Simulation summary

Compound	Symmetry	System	Functional	Remark	Result	experiment
triclinic WO3	P-1	-	r2SCAN+rVV10	-	V/N 13 Å³/atom	volume 13.19 Å³/atom (diffraction)
Ra3SeO6	R-3	-	DFT-r2SCAN	-	effective mass of conduction electrons within the a–b plane 0.38 m_0; m$_e$*[001] 0.40 m_0	-
LaOTeS$_2$	P4/nmm	-	DFT-r2SCAN	-	density of states at the Fermi level with spin-orbit coupling 0.15 per eV per atom	-
GaAs	-	tin–gallium complex (Sn$_{\mathrm{Ga}}$–Ga$_{\mathrm{As}}$)	DFT-r2SCAN	Ga_As–Sn_Ga(-1) can rearrange into a lower defect	lowest energy found relative to the nearest-neighbour configuration for defects 4.7 Å apart in charge state -1 0.59 eV	-
WTe$_2$	P$\bar{6}$m2	holes	r2SCAN + spin-orbit coupling	The undoped crystal's own electrons and holes change the coefficient by 10 μV/K or more up to 10¹⁹ per cm³ at 900 K, and the second set's often at heavier doping and lower temperature too. Those values hang on the gap, and on giving electrons and holes the same relaxation time. r2SCAN usually makes a gap too narrow	Seebeck coefficient at 600 K and a carrier concentration of 1e+18 cm⁻³ 554 uV/K; Seebeck coefficient at 600 K and a carrier concentration of 1e+19 cm⁻³ 364 uV/K; Seebeck coefficient at 600 K and a carrier concentration of 1e+20 cm⁻³ 183 uV/K; Seebeck coefficient at 600 K and a carrier concentration of 1e+21 cm⁻³ 64 uV/K	-
Ga$_3$NiLa	I4mm	-	DFT-HSE06	-	calculated bandgap 0.0 eV	-
SrZrSb	P4/nmm	-	r2SCAN+rVV10	-	maximum ρλ over the transport axes 620 ×10⁻¹⁶ Ω m²	-
beta-Ga2O3	C2/m	Ge on Ga's site next to Zr on Ga's site	DFT-HSE06	shallow levels aren't counted	only stable charge state 2 e	-
PdGeSeS$_2$	C2/m	-	r2SCAN + spin-orbit coupling	The undoped crystal's own electrons and holes change the coefficient by 10 μV/K or more up to 10¹⁸ per cm³ at 900 K, and the second set's often at heavier doping and lower temperature too. Those values hang on the gap, and on giving electrons and holes the same relaxation time. r2SCAN usually makes a gap too narrow	intrinsic Seebeck coefficient at 600 K -478 uV/K; intrinsic Seebeck coefficient at 900 K -394 uV/K	-
amorphous Si$_{25}$Sb$_{15}$Se$_{60}$	-	-	r2SCAN+rVV10	a learned potential made the glass; this method failed its lab check; its conductivities tend to be low	thermal conductivity at room temperature from Allen-Feldman theory 0.136 W/(m·K); thermal diffusivity a (T = 300 K) 0.114 mm²/s	-
ZrGeTe$_4$	Cmc2$_1$	-	r2SCAN+D4	-	sliding energy barrier 4.91 meV/Å^2	-
Fe$_6$TiGe$_6$	P6/mmm	dilute solid solution of arsenic	DFT-r2SCAN	it replaces Ge	enthalpy of dissolution per solute atom at saturation 0.53 eV; volume change ΔV 1.6 Å³ per solute atom	-
HfCuYS$_4$	Imma	conduction electrons	r2SCAN + spin-orbit coupling	The undoped crystal's own electrons and holes change the coefficient by 10 μV/K or more up to 10¹⁹ per cm³ at 600 K and up to 10¹⁹ at 900 K, and the second set's often at heavier doping and lower temperature too. Those values hang on the gap, and on giving electrons and holes the same relaxation time. r2SCAN usually makes a gap too narrow. HSE06 gives these bands a gap of 0.99 eV	Seebeck coefficient at room temperature and a carrier concentration of 1e+18 cm⁻³ -310 uV/K; Seebeck coefficient at room temperature and a carrier concentration of 1e+19 cm⁻³ -139 uV/K; Seebeck coefficient at room temperature and a carrier concentration of 1e+20 cm⁻³ -46 uV/K	-
NaBaSeF	P4/nmm	-	N12	-	G$_{VRH}$ 19.75 GPa; isotropic Young's modulus in the Voigt–Reuss–Hill (VRH) scheme 50.44 GPa; C$_{11}$ 74.50 GPa; C$_{12}$ 15.35 GPa; C$_{13}$ 27.31 GPa	-
Zn$_4$STe$_3$	P3m1	-	CAM-B3LYP	-	calculated bandgap 3.9 eV	-
YSc2N3	Immm	-	DFT-r2SCAN	-	specific heat capacity at constant volume c$_V$ (T = 298 K) 0.534 J g⁻¹ K⁻¹	-